Calculated properties

At the DFT-r2SCAN level, Zn5SSe4 (I4/mmm) shows an average volume per atom of 18 Å3/atom.

At the DFT-r2SCAN level, wurtzite copper(I) hydride shows an average volume per atom of 8 Å3/atom. In the lab, it shows a volume of 8.36 Å³/atom (diffraction).